Simulation summary

* BiSbSe₃ (C2/m, #12): HSEsol (remark: doubtful: the step to a band edge, which was taken from another method's bands, may not hold here) calculated E_g^dir 0.475 eV
* PbZn2S2Se (I-4m2), on the lattice of CdZn2S2Se: HSE06@PBE calculated E_g^dir 1.807 eV
* AlGaO₃ (R3m, #160), biaxial ε_∥ = +1%, (0001) plane: PBE+D3(BJ) calculated E_g^dir 1.992 eV; vs measured: AlGaO3 (alloy, R-3c): band gap 6.45 eV (film, XPS energy-loss onset)
* ordered Sc₀.₅Al₀.₅N (R3m, #160): BLYP calculated E_g^dir 3.292 eV
* Al₄N₃F₃ (C2, #5): PBE calculated E_g^dir 3.053 eV
* w-aluminum nitride, uniaxial [1-100] strain of +2.4%, laterally clamped: GW (G0W0 from PBE) calculated E_g^dir 5.634 eV; vs measured: unstrained AlN (2H, P63mc): band gap 6.2 eV (direct)
* potassium auride oxide (Pm-3m, #221): PBE0@PBE calculated E_g^dir 2.662 eV
* SnSb₂Te₄, sheet: HSE06 calculated E_g^dir 1.027 eV
* wurtzite CdSe (P63mc), (10-10) surface, 3.7 Å film: HSE06@PBE calculated E_g^dir 2.541 eV; vs measured: bulk CdSe (P63mc): band gap 1.7 eV (300 K)
* rock-salt strontium sulfide (Fm-3m, #225): LDA calculated E_g^dir 2.615 eV; vs measured: smallest direct gap 4.83 eV (NaCl type, single crystal, 2 K, direct gap at X point)
* B3 beryllium telluride, biaxial ε_∥ = -1.6%, (001) plane: PBEsol+D3 calculated E_g^dir 3.504 eV; vs measured: unstrained BeTe (F-43m): smallest direct gap 4.2 eV
* zinc-blende AlP (F-43m), -1.6% biaxial strain in the (110) plane: GW (G0W0 from LDA) calculated E_g^dir 4.019 eV; vs measured: unstrained AlP (cubic, F-43m): smallest direct gap 3.6 eV (4.2 K, at Γ point)
* Se₅S (P1, #1), uniaxial [001] strain of +2%, laterally clamped: GLLB-SC calculated E_g^dir 1.842 eV
* hexagonal lithium phosphide, +1.5% equibiaxial strain in (11-20), other strain components zero: WC calculated E_g^dir 2.047 eV
* K2Na2PBr (P4mm): GW (G0W0 from PBE) calculated E_g^dir 0.718 eV
* Ti2Pt2GeSi (P-4m2), +6.75% shear strain between [001] and [110]: r2SCAN0 calculated E_g^dir 2.276 eV
* otavite (CdCO3) (R-3c): optB88-vdW calculated E_g^dir 3.688 eV
* zinc-blende indium phosphide (F-43m, #216), at 1 GPa: PBE calculated E_g^dir 0.756 eV; vs measured: InP (F-43m) at ambient pressure: band gap 1.42 eV (Varshni fit to 0 K)
* HfNiSi (F-43m): GW (G0W0 from PBE) calculated E_g^dir 1.863 eV
* SnGaSrH (P3m1, #156), uniaxial strain ∥ [0001]: +3%: PBE+D3 calculated E_g^dir 0.489 eV
* BaMg2P2 (P-3m1), on the lattice of BaCd2P2: r2SCANh calculated E_g^dir 2.660 eV
* ordered GaP₀.₂₅As₀.₇₅ (P-43m, #215): HSE06 calculated E_g^dir 1.711 eV; vs measured: GaP0.25As0.75 (alloy, F-43m): band gap 1.72 eV (film, photoluminescence)
* indium monosulfide, sheet: PBE0@PBE calculated E_g^dir 3.446 eV
* α-GeTe (R3m), at 4 GPa: PBE calculated E_g^dir 0.442 eV
* WSTe (R3m), -0.5% biaxial strain in the (0001) plane: PBE+D3(BJ) calculated E_g^dir 1.387 eV
* c-boron nitride, at 16 GPa: B3PW91 calculated E_g^dir 11.04 eV; vs measured: BN (hexagonal layered, P63/mmc): smallest direct gap 6.36 eV (film, 300 K, photocurrent excitation spectroscopy)
* tetragonal germanium dioxide, biaxial ε_∥ = -1.5%, (001) plane: revPBE calculated E_g^dir 1.549 eV; vs measured: unstrained GeO2 (rutile, P42/mnm): band gap 4.68 eV
* ordered In₀.₅Al₀.₅P (P-4m2, #115), biaxial ε_∥ = +0.8%, (100) plane: PBEsol calculated E_g^dir 1.533 eV; vs measured: In0.5Al0.5P (zincblende random alloy, F-43m): smallest direct gap 2.6 eV (film, low-temperature optical absorption)
* half-Heusler NiYSb, at 2 GPa: GW (G0W0 from PBE) calculated E_g^dir 1.644 eV
* ZrSiC₂ (P6₃mc, #186): PBEsol calculated E_g^dir 0.836 eV
* In2BP3 (I-4m2): PBE0@PBE calculated E_g^dir 1.788 eV
* ordered Sc₀.₅In₀.₅N (P4/mmm, #123): PBEsol calculated E_g^dir 0.715 eV